| crystal | space group | system | method | result | observed |
|---|---|---|---|---|---|
| BAl₂P₃ | P3m1 | - | PET-MAD-S 1.6+D3(BJ) (machine-learned potential) | average κL at 300 K 42.17 W/(m K); lattice contribution to the thermal conductivity normal to the c axis at 300 K 40.01 W/(m K); lattice contribution to the c-axis thermal conductivity at 300 K 46.49 W/(m K); average lattice thermal conductivity of the isotopically pure crystal at 300 K 42.38 W/(m K) | - |
| Mg₂SnCN₄ | I-4m2 | - | HSE06 | E_form -0.43 eV/atom | - |
| V₄La₃CaO₁₂ | P-42m | double counting: following, kelvin: 600 | PBEsol+DMFT at 600 K | relative DMFT spectral weight of the magnetic ions at the poorer gap edge (taken as 0 for no gap or a gap set by a wide band) 0.0 % | - |
| P | I4₁/amd | - | r2SCAN+rVV10 | atomic volume 14.9 Å3/atom | P (Cmce): volume 19.03 Å³/atom (293 K, diffraction) |
| HoLiS₂ | R-3m | temperature: 300, carriers: holes, doping: 19 | AMSET in r2SCAN with spin-orbit coupling | AMSET hole drift mobility at T = 300 K 17 cm² V⁻¹ s⁻¹; AMSET thermopower at 300 K for 10¹⁹ cm⁻³ hole doping 348 uV/K; p-type PF_max (AMSET, 300 K) 12.9 μW/(cm K²) | - |
| PbThB₂O₆ | R-3 | - | r²SCAN | atomic volume 14.1 Å3/atom | - |
| TiBa₂PoO₆ | R3 | - | r2SCAN+rVV10 | net magnetization 0.00 μ_B/atom | - |
| GaRhTh | P-62m | - | r²SCAN | density ρ 11.02 g cm⁻³; energy relative to the most stable decomposition products -56 meV atom⁻¹; cohesive energy per atom 5.69 eV/atom; DOS at EF 0.59 per eV per atom | - |